First-principles data

Crystal  Space group  Functional  Volume [Å³/atom]  experiment
NaCdAsO4  I-4  DFT-LDA  15.4  NaCdAsO4 (Pnma): volume = 13.66 Å³/atom (293 K, diffraction)